| compound | symmetry | system | functional | mean atomic volume at 300 K by SCPH with a machine-learned force field (MLFF) [Å^3/atom] | S_vib (300 K, SCPH, MLIP) [J/(mol K)] | experiment |
|---|---|---|---|---|---|---|
| rhombohedral KIrTe2 | R-3m, #166 | temperature: 300 | PET-OMat, anharmonic (SCPH), at 300 K, on a structure that the potential relaxed and DFT didn't | 29.24 | 163.2 | - |
| orthorhombic BaAuSnBi | Cmcm, #63 | temperature: 300 | PET-OMAD, anharmonic (SCPH), at 300 K, on a structure that the potential relaxed and DFT didn't | 30.66 | 209.6 | - |
| tetragonal PbBr2 (plumbous bromide) | I41/amd, #141 | temperature: 300 | PET-OMAD, anharmonic (SCPH), at 300 K (on a structure that the potential relaxed and DFT didn't) | 40.16 | 170.1 | PbBr2 (Pnma): volume 30.32 Å³/atom (diffraction); PbBr2 (orthorhombic, Pnma): standard entropy 161.5 J/(mol K) (298 K) |
| orthorhombic SrLaO2I | Cmcm, #63 | temperature: 300 | PET-MAD, anharmonic (SCPH), at 300 K, on a structure that the potential relaxed and DFT didn't | 24.87 | 167.0 | - |
| Cs2GeF6 | Fm-3m | temperature: 300 | PET-MAD, anharmonic (SCPH), at 300 K, on a structure that the potential relaxed and DFT didn't | 20.90 | 279.9 | volume 20.18 Å³/atom (diffraction) |